Simulation summary

r2SCAN predicts that Ba3Y2P4 (space group Cmcm) has a magnetic moment of 0.00 μB/atom.

r2SCAN predicts that KRh4S8 (space group C2/m) has a volume of 18.2 Å³/atom.

r2SCAN shifted to the HSE06 gap predicts that NaLaTc2O8 (space group I-4) has a refractive index at long wavelengths of 2.22, an electronic permittivity of 4.91, a refractive index at 589 nm of 2.12, a birefringence at long wavelengths of 0.097, a birefringence at 589 nm of 0.236 and an onset of direct absorption at 1 per μm of 1.72 eV.

r2SCAN+rVV10 predicts that the (110) surface of RhTe2 (space group Pa-3) has a work function of 4.86 eV.

r2SCAN shifted to the HSE06 gap gives AgZnRhF6 (space group P-31c) an onset of direct absorption at 1 per μm of 4.03 eV, a calculated onset above band gap of 0.12 eV, an onset of direct absorption at 10 per μm of 4.06 eV, a direct absorption at 589 nm of 0.00 per μm and an efficiency of an ideal solar cell 0.5 μm thick by direct absorption of 0.0 %.

r2SCAN+U predicts that 4H-BaCrO3 (space group P6_3/mmc) has a wavelength (dip in reflectance) of 700 nm and a reflectance (dip in reflectance) of 10 %.

r2SCAN predicts that YCo2NiGa4 (space group R-3m) has a mean spins with what they induce (Co) of 1.18 μB.

HSE06 predicts that Bi replacing Sn in LaPt3Sn (space group P2) (1 in every 6 substituted) (remark: doubtful: it includes the strain energy of another functional's geometry) has a substitution energy of 0.88 eV.

r2SCAN predicts that Nb3Bi (space group Pm-3n) (remark: metallic, and in good metals electrons carry most of the heat) has an electronic thermal conductivity by Wiedemann Franz at 300 K (PBEsol + spin-orbit coupling) of 8.3 W/(m K), a bulk over shear modulus of 2.40, a longitudinal sound speed of 4.98 km/s, a transverse sound speed of 2.57 km/s, a mean sound speed of 2.88 km/s, a Debye temperature of 321 K and a minimum lattice thermal conductivity of 0.79 W/(m K).

HSE06 with spin–orbit coupling predicts that hole transport in CsMo3Se3 (space group P6_3/m) has a highest power factor over relaxation time (600 K) of 1.0 ×10¹⁰ W/(m K² s) and a highest power factor over relaxation time (900 K) of 0.15 ×10¹⁰ W/(m K² s).

PBEsol predicts that Au substituting for Rh in Nb6MnRh (space group Pm-3) (1 in 4) has a substitution energy of 0.54 eV.

r2SCAN predicts that Ca2PdPt2 (space group C2/c) has an electrons per atom (filled shells, Pd 4d) of 9.5, a band centre from the Fermi level (filled shells, Pd 4d) of -2.59 eV, an electrons per atom (filled shells, Pt 5d) of 9.3 and a band centre from the Fermi level (filled shells, Pt 5d) of -2.88 eV.

PBEsol predicts that ordered AlAs0.2P0.6Sb0.2 (space group Cm) has a formation energy of -0.42 eV/atom.

r2SCAN with HSE06 band edges gives Si replacing Al in Al2MoO6 (space group P4_2/mnm) (remark: further charges may be stable) an emission width at 300 K (hole capture at charge 0) of 0.61 eV.

r2SCAN gives CsVO2(SeO3) (space group P2_1) (remark: signs depend on the cell's orientation) an electrons' part of the Pockels coefficient (r22) of 1.96 pm/V, an electrons' part of the Pockels coefficient (r43) of 0.49 pm/V, an electrons' part of the Pockels coefficient (r12) of 0.98 pm/V, an electrons' part of the Pockels coefficient (r32) of 0.47 pm/V, an electrons' part of the Pockels coefficient (r61) of 0.97 pm/V and an electrons' part of the Pockels coefficient (r41) of -0.92 pm/V.

r2SCAN+rVV10 predicts that K2PaTiTe4 (space group P2/m) has a volume of 32.9 Å³/atom.

r2SCAN+rVV10 predicts that a film of CsCl-type TbZn(100) on rhombohedral BaTiF6(11-20) has a shortest distance across of 2.29 Å and an interface dipole of -1.26 eV.

HSE06 gives In3Al2N5 (space group I-4m2) a calculated band gap of 1.55 eV. When Al0.40In0.60N (alloy, P63mc) is measured, the optical gap is 2.3 eV (film, 298 K, apparent gap, high residual carrier concentration, optical transmittance).

r2SCAN gives GdIr2Ga2 (space group I4/mmm) a lowest optical phonon at the zone centre (negative if imaginary) of 78.83 cm⁻¹.

r2SCAN predicts that CaLa2Ga6 (space group P6/mmm) has a plasma frequency of 3.15 eV, a rms Fermi velocity of 4.47 ×10⁵ m/s, a resistivity times mean free path of 24.0 ×10⁻¹⁶ Ω m², a lowest plasma frequency of 3.13 eV, a highest plasma frequency of 3.16 eV and a resistivity times mean free path along best axis of 19.8 ×10⁻¹⁶ Ω m².

r2SCAN+U predicts that ZrV3O9 (space group C2) has a shear modulus of 37 GPa and a Young's modulus of 96 GPa.

HSE06 predicts that Zr2Te3 (space group P2_1/m) has a calculated band gap with spin-orbit coupling of 0.00 eV.

r2SCAN with HSE06 band edges predicts that Mg replacing Sm in rhombohedral samarium oxyfluoride (remark: further charges may be stable) has a zero phonon line (electron capture at charge 0) of 4.82 eV, a relaxation energy (electron capture at charge 0) of 1.69 eV, a mean phonon energy (electron capture at charge 0) of 47 meV, a lower bound on the Huang Rhys factor (electron capture at charge 0) of 36.2, a classical barrier to nonradiative capture (electron capture at charge 0) of 1.44 eV and an emission peak if radiative (electron capture at charge 0) of 3.13 eV.

evGW0@r2SCAN predicts that SrYInSnO6 (space group R3) has a calculated smallest direct gap of 4.527 eV.

PBEsol0 predicts that ZnGa2GeN4 (space group I-42m) has a calculated band gap of 3.63 eV. As measured, ZnGa2GeN4 (alloy, P63mc) has a band gap of 3.02 eV.

r2SCAN with HSE06 band edges predicts that interstitial N in Ga27As26N (space group P1) (in the growth that favours it most) has a formation energy with Fermi level at valence band top (charge +1) of 2.65 eV, a formation energy with Fermi level at valence band top (charge 0) of 2.81 eV and a formation energy with Fermi level at valence band top (charge -1) of 3.57 eV.

r2SCAN+rVV10 shifted to the HSE06 gap gives ordered Mg0.25Hg0.25Zn0.5Se (space group I-42m) a calculated onset above band gap of 0.04 eV, an onset of direct absorption at 10 per μm of 3.14 eV, a direct absorption at 589 nm of 2.1 per μm and an efficiency of an ideal solar cell 0.5 μm thick by direct absorption of 21.6 %.

r2SCAN predicts that Fe3Ir4Al8 (space group Pm-3m) has a formation energy of -0.70 eV/atom.

r2SCAN+rVV10 predicts that Rb2Nd2HfS6 (space group C2/m) has a hole mass (along b) of 0.62 m_e, a hole mass (along a) of 0.77 m_e and a hole mass (normal to the ab plane) of 16 m_e.

PBEsol gives SrPdAs (space group P-6m2) (same cell size and shape as BaPdAs) an elastic Debye temperature of 231.5 K.

r2SCAN predicts that Sr8Co3N8 (space group C2/m) has a shear modulus of 34.3 GPa, a Young's modulus of 86.7 GPa, a Poisson ratio of 0.26, a density of 4.60 g/cm³, a hydrostatic bulk modulus of 58.9 GPa and a universal anisotropy index of 0.38.

OFR2 gives Ti3Sn (space group Cmcm) (-3% biaxial strain in the (001) plane) a volume of 16.8 Å³/atom.